DFT results

Within r²SCAN, Tm$_3$Sb (P4$_2$/n) is found to have a V/N of 28.1 Å^3/atom. Measurements on it find a volume of 27.97 Å³/atom (273 K, diffraction).
K$_2$InCrBr$_6$ (P2$_1$/c) was studied in r2SCAN+U+rVV10, where its V/N equals 31.1 Å^3/atom.
Within r²SCAN, LaInOSe$_2$ (P4/nmm) is found to have a V/N of 23.1 Å^3/atom.
Within r²SCAN, Sc$_4$CuAuC$_2$ (P-6m2) is found to have a V/N of 16.3 Å^3/atom.
Within HSE06, ordered Mg$_{0.8}$Zn$_{0.2}$Se (R3m) is found to have a V/N of 25.7 Å^3/atom.
Within r²SCAN, BaPb3-type yttrium trialuminide is found to have a V/N of 19.4 Å^3/atom.
Within TPSS, CsAlBiH (P3m1) is found to have a V/N of 30.9 Å^3/atom.
Within rVV10, C$_{16}$H$_{12}$N$_8$Te$_2$ (P-1) is found to have a V/N of 11.2 Å^3/atom.
TbFeSi2 (P21/m) was studied in r²SCAN, where its V/N equals 16.3 Å^3/atom.
Nb$_4$CoSi (P4/mcc) was studied in PBEsol, where its V/N equals 15.6 Å^3/atom.
Within r2SCAN+U, NaCu2SnF8 (Cmmm) is found to have a V/N of 13.3 Å^3/atom.
Within r²SCAN, Cu$_2$NiS$_2$ (P-42$_1$m) is found to have a V/N of 14.7 Å^3/atom.
Within r²SCAN, Y$_5$ScNi$_2$Zn$_4$ (C2/m) (biaxially strained by +1% in the (001) plane) is found to have a V/N of 21.0 Å^3/atom.
CaAg$_4$Sb$_2$ (R-3m) was studied in optB88-vdW, where its V/N equals 23.0 Å^3/atom.
Ga$_3$AlN$_3$P (R3m) (biaxially strained by +1% in the (0001) plane) was studied in PBEsol, where its V/N equals 13.3 Å^3/atom.
Within r2SCAN+U, CrPaRuO$_6$ (P-31c) is found to have a V/N of 11.5 Å^3/atom.
A chemically disordered alloy of Ru$_{0.133}$Ge$_{0.867}$Te (R3m) was studied in r2SCAN+rVV10, where its V/N equals 25.6 Å^3/atom.
ordered Sc$_{0.75}$In$_{0.25}$N (Pm-3m) (at 2.5 gigapascals) was studied in r²SCAN, where its V/N equals 11.7 Å^3/atom.
W3TeS5 (Pnma) was studied in r²SCAN, where its V/N equals 20.8 Å^3/atom.
SrAgCrTe$_3$ (P2$_1$/m) was studied in PBEsol, where its V/N equals 26.0 Å^3/atom.
Within r2SCAN+U+rVV10, K$_3$Ag$_2$MnCl$_8$ (P-3m1) is found to have a V/N of 27.1 Å^3/atom.
ReRuOsB$_6$ (Pmn2$_1$) was studied in r²SCAN, where its V/N equals 9.1 Å^3/atom.
Within r²SCAN, Mg$_4$Ag$_2$In (R-3m) is found to have a V/N of 20.9 Å^3/atom.
ordered Hg$_{0.5}$Cd$_{0.25}$Zn$_{0.25}$S (I-42m) was studied in r²SCAN, where its V/N equals 24.1 Å^3/atom.
Within PBEsol, purple plague (AuAl2) (Fm-3m) (-2% biaxial strain in the (111) plane) is found to have a V/N of 17.7 Å^3/atom. Experimentally, unstrained AuAl2 (Fm-3m) has a volume of 18.00 Å³/atom (diffraction).
Sn2Pb3S2Se3 (R3m) was studied in r²SCAN, where its V/N equals 27.5 Å^3/atom.
Within r²SCAN, ScSe$_2$ (Pnnm) is found to have a V/N of 24.5 Å^3/atom.
orthorhombic perovskite terbium scandate was studied in r²SCAN, where its V/N equals 12.3 Å^3/atom. Experiment gives it a volume of 12.39 Å³/atom (diffraction).
Within LC-ωPBE, MgHg$_5$Se$_4$Te$_2$ (P3m1) is found to have a V/N of 29.3 Å^3/atom.
Ti15MnC8 (R3m) was studied in PBEsol, where its V/N equals 12.8 Å^3/atom.
Within r2SCAN+rVV10, C$_8$H$_4$IO$_3$Re (P2$_1$2$_1$2$_1$) is found to have a V/N of 14.0 Å^3/atom.
FeCoGeSi (P2$_1$) was studied in r²SCAN, where its V/N equals 11.5 Å^3/atom.